Simulation summary

r²SCAN run on trigonal InAl2PAs2 (P3m1), -1% [0001] uniaxial strain finished: lattice constant a = 4.069 Å, lattice constant c = 9.886 Å, density = 4.095 g/cm³, mean distance to the nearest neighbour = 2.435 Å, shortest distance from In to its first shell of neighbours = 2.561 Å, longest distance from In to its first shell of neighbours = 2.619 Å
r²SCAN run on Nb3Te (Pm-3n), (100) surface, ending in Nb over Nb2Te finished: work function = 3.70 eV
r2SCAN+rVV10 run on NpHBr6 (C2/m) finished: hole mass (at 10° from [101]) = 1.2 m_e, hole mass (along b) = 2.2 m_e, hole mass (at 10° from [10−1]) = 12 m_e
r2SCAN+rVV10 run on tetragonal ordered Cd0.5Zn0.5S (P-4m2), (100) surface plane finished: surface semilocal electron affinity = 4.30 eV, surface semilocal ionisation energy = 6.22 eV
r²SCAN run on monoclinic Zr2Nb2C3 (C2/m) finished: work of adhesion to Ru(0001) by r2SCAN = 3.45 J/m²
HSE run on 4H-SiC (P6_3mc), +2.4% strain along [11-20], no Poisson relaxation finished: calculated band gap = 2.99 eV [experiment: unstrained SiC (4H polytype, P63mc): band gap 3.26 eV]
GGA-PBEsol run on ScHf3Ti2 (Amm2) finished: calculated band gap = 0.00 eV
r²SCAN run on hexagonal Li2IrSi3 (P6_3/mmc) finished: states at the Fermi level per eV per atom of its element (Ir 5d) = 0.32, states at the Fermi level per eV per atom of its element (Si 3p) = 0.29
r²SCAN run on trigonal Ba2SrBiO6 (P-31c) finished: electrons per atom (filled shells, O 2p) = 5.1, band centre from the Fermi level (filled shells, O 2p) = -1.19 eV
PET-MAD-S 1.6 (machine-learned potential) run on tetragonal Ba2SrNa (P4mm) (remark: without LO-TO splitting) finished: highest zone-center phonon frequency = 121 cm⁻¹
r²SCAN run on tetragonal Sc4MgRh3 (P4/mmm) finished: bulk modulus = 113 GPa
HSE06 + spin-orbit coupling run on AgAlSiTe4 (I-4), holes finished: highest power factor over relaxation time (with a coefficient of at least 100 microvolt per K, 300 K) = 7.4 ×10¹⁰ W/(m K² s)
HSE run on HfCrPt4 (Pmmm) (remark: not the ground state; doubtful) finished: formation energy = -0.70 eV per atom
r²SCAN run on orthorhombic Sc4ON (Imma) finished: states at the Fermi level per eV per atom of its element (Sc 3d) = 0.91, states at the Fermi level per eV per atom of its element (O 2p) = 0.042, states at the Fermi level per eV per atom of its element (N 2p) = 0.061
r2SCAN+U run on monoclinic Rb2KCeBr6 (P2_1/c) finished: volume = 39.6 Å³ per atom
r2SCAN+rVV10 run on monoclinic AsS2 (P2_1), (21-2) surface plane, terminated by S (out of AsS2) over S, half a layer of As4S6, S and As2S2 and, on the other side, terminated by 2 S over half a layer of As4S6, S, AsS (out of AsS2) and AsS finished: mean surface energy = 0.23 J/m², mean tensile surface stress averaged over directions = 0.0 N/m
r²SCAN run on HfZrGe (I4/mmm) finished: quadrupole coupling size (Zr) = 26.9 MHz, highest NQR line (Zr) = 8.06 MHz, field gradient Vzz (Ge) = -1.41 ×10²¹ V/m², field gradient's asymmetry (Ge) = 0.00, quadrupole coupling size (Ge) = 6.69 MHz, highest NQR line (Ge) = 1.11 MHz
r2SCAN+rVV10 run on rhombohedral ordered HgTe0.8S0.2 (R3m) finished: mean Bader charge (Hg) = 0.24 e, mean Bader charge (Te) = -0.15 e, mean Bader charge (S) = -0.60 e
r²SCAN run on AlB2-type ZrB2 (P6/mmm), (11-22) surface finished: work function = 3.73 eV [experiment: ZrB2 (P6/mmm): work function 3.67 eV (extrapolated to 0 K; increases linearly with temperature, thermionic emission)]
r²SCAN run on 6R-CaSi2 finished: highest phonon frequency = 449 cm-1, mean phonon frequency = 246 cm-1, Debye temperature of the mean phonon frequency = 472 K, widest phonon gap = 58 cm-1, zero point energy = 45.7 meV/atom, isochoric specific heat at 298 K = 0.682 J/(g K)
r2SCAN+rVV10 run on tetragonal Ba2Ag3AuBi4 (P-4m2) finished: states at the Fermi level per eV per atom of its element (Ba 5d) = 0.27, states at the Fermi level per eV per atom of its element (Ag 4d) = 0.078, states at the Fermi level per eV per atom of its element (Au 5d) = 0.14, states at the Fermi level per eV per atom of its element (Bi 6s) = 0.021, states at the Fermi level per eV per atom of its element (Bi 6p) = 0.54
r²SCAN run on monoclinic Pd6AuSn2 (C2/m) finished: colour CIELAB (L*) = 80, colour CIELAB (a*) = 2, colour CIELAB (b*) = 11, colour CIELAB (C*) = 11
r2SCAN with HSE06 band edges run on monoclinic Ba3Ca2Si2N6 (C2/c), point defect V(Ca), growth conditions giving the lowest defect formation energy finished: formation energy with Fermi level in mid gap = 2.80 eV
r2SCAN+rVV10 run on cubic BaMoO3(100) grown on monoclinic HfO2(111) (remark: this method failed a lab check: work of separation) finished: work of separation = 1.29 J/m²
r2SCAN+U run on orthorhombic ZnFeGaO4 (Imma), temperature: 600 K finished: median free path (heat carriers) = 70 nm, median speed (heat carriers) = 3.6 km/s, median lifetime (heat carriers) = 13 ps
r2SCAN+rVV10 run on trigonal ordered NbTe1.5S0.5 (P3m1) finished: electrons per atom (filled shells, Nb 4d) = 4.2, band centre from the Fermi level (filled shells, Nb 4d) = -2.54 eV, electrons per atom (filled shells, Te 5s) = 1.8, band centre from the Fermi level (filled shells, Te 5s) = -11.10 eV, electrons per atom (filled shells, Te 5p) = 4.1, band centre from the Fermi level (filled shells, Te 5p) = -2.72 eV
r²SCAN run on triclinic HgRuF6 (P-1) finished: effective density of valence states at 300 K = 3.1e+20 per cm³, distance to the next valence band of its spin = 2.69 eV, distance to the valence top of the other spin = 0.70 eV
r²SCAN run on Hf2MoSb (P4/mmm) finished: resistivity times mean free path along worst axis = 16.9 ×10⁻¹⁶ Ω m², spin polarisation of current = 1 %
r2SCAN+rVV10 run on triclinic BaBS3 (P1) finished: formation energy = -1.24 eV per atom
HSE06 + spin-orbit coupling run on tetragonal K2UO4 (I4/mmm), holes in the valence band finished: Seebeck coefficient at 600 K (doping 1e+18 per cm³) = 748 μV/K, Seebeck coefficient at 600 K (doping 1e+19 per cm³) = 550 μV/K, Seebeck coefficient at 600 K (doping 1e+20 per cm³) = 352 μV/K, Seebeck coefficient at 600 K (doping 1e+21 per cm³) = 156 μV/K
HISS+SOC run on Cd4SSe3 (P3m1) finished: calculated smallest direct gap = 1.857 eV
r²SCAN run on cubic MgAgAu2 (Fm-3m) finished: colour CIELAB (L*) = 93, colour CIELAB (a*) = 0.00, colour CIELAB (b*) = 0.00, colour CIELAB (C*) = 1